r2SCAN+U+rVV10 gives K3Na8Fe(NO3)2(SO4)6·6H2O (R-3) a volume of 12.1 Å³ per atom. Measurements on it find a volume of 12.60 Å³/atom (diffraction).
SevenNet-0 (machine-learned potential) gives GePb6C6Sn (R3m, no. 160) a volume of 20.2 Å³ per atom.
DD-RSH-CAM gives the H_{i} defect in RhSbAs (P2_1/c, no. 14) a transition level above valence band (+1/0) of 0.37 eV and a transition level below conduction band (+1/0) of 0.00 eV.
B3LYP+SOC gives CdIn2GeSbAs3 (Cm, no. 8) (uniaxial strain ∥ [010]: +1.5%) a volume of 30.1 Å³ per atom.
r²SCAN gives Sc3Zr4Ti (Pmm2, no. 25) a shear modulus of 39.9 GPa, a Young's modulus of 102 GPa, a Poisson ratio of 0.28, a density of 4.99 g/cm³, a hydrostatic bulk modulus of 78.2 GPa and a universal anisotropy index of 0.05.
HSE06+D3(BJ) predicts that Bi8Te3S9 (Pm, no. 6) has a hole mass (harmonic mean over directions) of 0.382 m_e.
r2SCAN+rVV10 predicts that CaHfSe3 (P6_3/mmc, no. 194) has a permittivity at 633 nm (ε1) of 10 and a permittivity at 633 nm (ε2) of 3.4.
GGA-PBEsol gives the Cd_{Ca} defect in CaPt2In (P6_3/mmc, no. 194) (substitution level 1/8) a density of states within about 0.4 eV of the Fermi level of 0.400 states/eV per atom.
r²SCAN predicts that KAu(N3)4 (C2/c, no. 15) has an energy above hull of 572 meV/atom, a cohesive energy of 3.91 eV/atom, a density of 3.12 g/cm³ and a formation energy with spin-orbit coupling of 0.491 eV/atom.
r²SCAN gives Li2BeH4 (P21/c) an energy above hull of 0.0 meV/atom, a cohesive energy of 2.69 eV/atom and a density of 0.76 g/cm³.
r²SCAN predicts that NH4GaBP2O8(OH) (P21/c) has a bulk modulus of 53 GPa.
GGA-PBEsol predicts that Hf2N (Pnnm, no. 58) has a phonon-limited resistivity at 300 K of 27.5 μΩ cm.
r²SCAN gives Mg2IrGe (P6_3/mmc, no. 194) a states at the Fermi level of 0.26 per eV per atom.
r2SCAN+rVV10 predicts that InSn2Sb3 (I4/mmm, no. 139) has a shear modulus of 28.5 GPa, a Young's modulus of 74.0 GPa, a Poisson ratio of 0.30, a density of 7.04 g/cm³, a hydrostatic bulk modulus of 60.3 GPa and a universal anisotropy index of 1.9.
r²SCAN gives KOH (P2_1/c, no. 14) a vibrational free energy (50 K) of 128 meV/atom, a vibrational free energy (100 K) of 126 meV/atom, a vibrational free energy (200 K) of 113 meV/atom, a vibrational free energy (298 K) of 92 meV/atom, a vibrational free energy (600 K) of -3 meV/atom and a vibrational free energy (1000 K) of -179 meV/atom.
r2SCAN and r2SCAN+rVV10 predicts that CsSmZnTe3 (Cmcm) has a static dielectric constant of 11.9.
r²SCAN predicts that Sr2Ni5B4 (C2/m, no. 12) has a resistivity times mean free path along worst axis of 43.7 ×10⁻¹⁶ Ω m².
HSE06+SOC gives GaSiTe3 (P-31m) a undoped Seebeck coefficient (300 K) of 79 μV/K, a undoped Seebeck coefficient (600 K) of -37 μV/K and a undoped Seebeck coefficient (900 K) of -94 μV/K.
r2SCAN+rVV10 predicts that C10H12AgF4N2NbO3 (Cmme, no. 67) has a mean Bader basin volume (F) of 16.4 Å³.
r2SCAN with HSE06 band edges gives the Sb_{Sn} defect in Sn(SeO3)2 (P2_1/c, no. 14) an emission width at 300 K (hole capture at charge -1) of 0.69 eV.
r²SCAN predicts that Ba2ZrPdO6 (Fm-3m) has a volume of 13.7 Å³ per atom.
HSE gives the V_{Al} defect in K3Al2As3 (P2_1/m, no. 11) a transition level above valence band (-1/-3) of 1.42 eV and a transition level below conduction band (-1/-3) of 0.67 eV.
r²SCAN predicts that Ni4Ge3Si (Pm, no. 6) has a resistivity times mean free path along worst axis of 15.7 ×10⁻¹⁶ Ω m².
HSE predicts that the neutral Sr_{Pt} defect in SrCa3Pt (Pm-3m, no. 221) (40-atom host supercell) has a density of states within about 0.4 eV of the Fermi level of 0.591 states/eV per atom.